Simulation summary

Compound	Space group	Case	Method	Remark	Result	experiment
Na2NpO2Cl4	C2/m	-	r2SCAN meta-GGA	-	Np–O nearest-neighbor distance 1.74 angstrom; Np–Cl nearest-neighbor distance 2.68 angstrom; Na–Cl nearest-neighbor distance 2.93 angstrom	-
VSrO3	P21/m	-	r2SCAN+U	-	average phonon frequency of the Sr atoms 134 cm^-1; average phonon frequency of the V atoms 339 cm^-1; average phonon frequency of the O atoms 417 cm^-1	-
CaAs2O6	P-31m	arsenic vacancy (V_As), in the growth that favours it most	r2SCAN with HSE06 band edges	-	defect formation energy at the valence band maximum (q = +2) 6.07 eV; defect formation energy at the valence band maximum (q = +1) 6.96 eV; defect formation energy at the valence band maximum (q = 0) 8.14 eV; defect formation energy at the valence band maximum (q = -1) 10.97 eV; defect formation energy at the valence band maximum (q = -2) 14.81 eV	-
MgCuAg2F6	P21/c	-	r2SCAN+U	-	⟨V_Bader⟩(Ag) 17.7 Å3; ⟨V_Bader⟩(Cu) 8.4 Å3; ⟨V_Bader⟩(Mg) 4.4 Å3; ⟨V_Bader⟩(F) 12.1 Å3	-
InGeSe3	P-31m	-	GW (G0W0@HSE06)	-	calculated energy gap 1.73 eV	-
CoCl2	Fm-3m	-	r2SCAN+rVV10	not the ground state	total magnetic moment per atom 1.00 μB per atom	-
NaHg2O2I	P6222	holes	r2SCAN with spin–orbit coupling	-	thermoelectric power (TEP) at 900 K with doping of 1e+18 per cubic centimetre 746 μV K⁻¹; thermoelectric power (TEP) at 900 K with doping of 1e+19 per cubic centimetre 548 μV K⁻¹; thermoelectric power (TEP) at 900 K with doping of 1e+20 per cubic centimetre 350 μV K⁻¹; thermoelectric power (TEP) at 900 K with doping of 1e+21 per cubic centimetre 160 μV K⁻¹	-
AgPd4Mo	Pmmm	+1.2% biaxial strain in the (010) plane	r2SCAN meta-GGA	-	maximum first-shell Mo–neighbour separation r_max 2.798 angstrom; (010) out-of-plane strain -1.414 %	-
CuCaO2	Cmmm	(110) facet, 18.9 Å film	DFT (PBEsol)	-	density of states within about 0.2 eV of the Fermi energy 0.516 states/eV per atom	-
Ir2Ta2La	I4/mmm	-	HSE06 hybrid DFT	-	calculated energy gap 0.00 eV	-
TaLi7O6	R3	antisite tantalum on the lithium sublattice (Ta_Li), site 3a at 0 0 0, in the growth that favours it most	r2SCAN with HSE06 band edges	-	defect formation energy at the valence band maximum (q = -2) 15.68 eV	-
GaMn2Zr3	P4/mmm	-	r2SCAN meta-GGA	-	total magnetic moment per atom 0.00 μB per atom	-
SnSbF5	Cc	-	r2SCAN with spin–orbit coupling	-	spin splitting of the valence band 0.00 meV; linear spin-splitting coefficient for holes 0.07 eV Å; spin-orbit-induced spin splitting in the conduction band 52 meV	-
Sc3PuS6	P21/m	-	r2SCAN meta-GGA	-	total magnetic moment per atom 0.00 μB per atom	-
TaFeMg2O6	R3	ruthenium on the iron site (Ru_Fe), 1 in 4	r2SCAN+rVV10	not the ground state	cell spin magnetic moment 16 μ_B; largest atomic spin magnetic moment 3.988 μ_B	-
AlGaIn2Te4	C2	mobile electrons	r2SCAN with spin–orbit coupling	The undoped crystal's own electrons and holes change the coefficient by 10 μV/K or more up to 10¹⁹ per cm³ at 600 K and up to 10¹⁹ at 900 K, and the second set's often at heavier doping and lower temperature too. Those values hang on the gap, and on giving electrons and holes the same relaxation time. r2SCAN usually makes a gap too narrow. HSE06 gives these bands a gap of 0.70 eV	thermoelectric power (TEP) at 300 K with doping of 1e+18 per cubic centimetre -554 μV K⁻¹; thermoelectric power (TEP) at 300 K with doping of 1e+19 per cubic centimetre -361 μV K⁻¹; thermoelectric power (TEP) at 300 K with doping of 1e+20 per cubic centimetre -195 μV K⁻¹; thermoelectric power (TEP) at 300 K with doping of 1e+21 per cubic centimetre -55 μV K⁻¹	-
Re2Nb8O7	P4/mmm	-	r2SCAN meta-GGA	-	density ρ 9.33 g/cm3; E_hull (compound itself excluded from the hull) 91 meV atom⁻¹; E_coh per atom 6.88 eV atom⁻¹; D(EF) 0.44 per eV per atom	-
Co6OF11	Amm2	-	r2SCAN+U	-	B/G 3.67; longitudinal elastic wave velocity (vl) 5.95 km s⁻¹; transverse sound velocity 2.66 km s⁻¹; average sound speed v_avg 3.00 km s⁻¹; T_Debye 396 K; minimum lattice thermal conductivity κ_min 1.2 W m⁻¹ K⁻¹	-
LuBr2Cl	C2	-	r2SCAN+rVV10	-	in-plane electron effective mass 0.89 m0; n-type DOS effective mass 1.1 m0; NC (300 K) 2.8e+19 per cm³; energy offset of the second conduction band from the first 0.35 eV; effective mass of holes 1.7 m0; hole effective mass parallel to the layers 3.5 m0	-
LiAlSi2O6·H2O	P1	-	r2SCAN meta-GGA	-	electron Fröhlich coupling constant 2.25; electron polaron binding energy 187 meV; electron polaron mass 0.81 m0; αh 6.66; average energy of the polar longitudinal-optic modes 81 meV	-
PtCuIr2	Fm-3m	-	RPA@r2SCAN	-	E_form 0.30 eV atom⁻¹	-
CaIrF6	R-3	-	r2SCAN meta-GGA	-	B/G 1.19; longitudinal elastic wave velocity (vl) 2.54 km s⁻¹; transverse sound velocity 1.60 km s⁻¹; average sound speed v_avg 1.76 km s⁻¹; T_Debye 213 K; minimum lattice thermal conductivity κ_min 0.53 W m⁻¹ K⁻¹	-
AsS2	C2/m	+2% uniaxial strain along [010]	optPBE-vdW	-	hole effective mass (harmonic mean over directions) 0.454 m0; E_strain 1.962 meV atom⁻¹; uniaxial tensile stress (negative in compression) 1.298 GPa	-
CrSrTeO6	P-31c	-	r2SCAN meta-GGA	-	E_form -2.06 eV atom⁻¹	-
AgHfGeO5	C2/c	-	r2SCAN meta-GGA	-	largest on-site spin moment (sphere-integrated) 0.43 μ_B	-
Ca3Al2O6	I4/mmm	-	DFT (PBEsol)	-	B0 144 GPa	-
UGeTe4	Cmc21	-	r2SCAN+rVV10	-	conduction-band effective mass 6.70 m0	-
Pd5Si	C2/m	-	r2SCAN meta-GGA	-	ωp 5.41 eV; r.m.s. Fermi speed 5.52 ×10⁵ m/s; interconnect figure of merit ρλ 10.1 ×10⁻¹⁶ Ω m²; smallest principal plasma frequency 4.83 eV; ωp,max 5.75 eV; electrical resistivity times electron mean free path (ρ·λ) for transport along the best axis 8.24 ×10⁻¹⁶ Ω m²	-
CrSrF6	Fm-3m	-	MACE-MPA-0 (machine-learned potential)	-	volume per atom 20.3 A^3/atom	CrSrF6 (R-3m): volume 12.52 Å³/atom (diffraction)
NbCeN3	P21/m	-	r2SCAN meta-GGA	-	ΔE(VB1–VB2) 0.28 eV	-
Sn3Sc5	P63/mcm	-	DFT (PBEsol)	-	E_form -0.74 eV atom⁻¹	-
Ca2FePtO6	R-3	-	PBEsol+DMFT	-	max. long-lived d moment (PM state) 3.787 μ_B; largest instantaneous d-shell magnetic moment 3.944 μ_B	-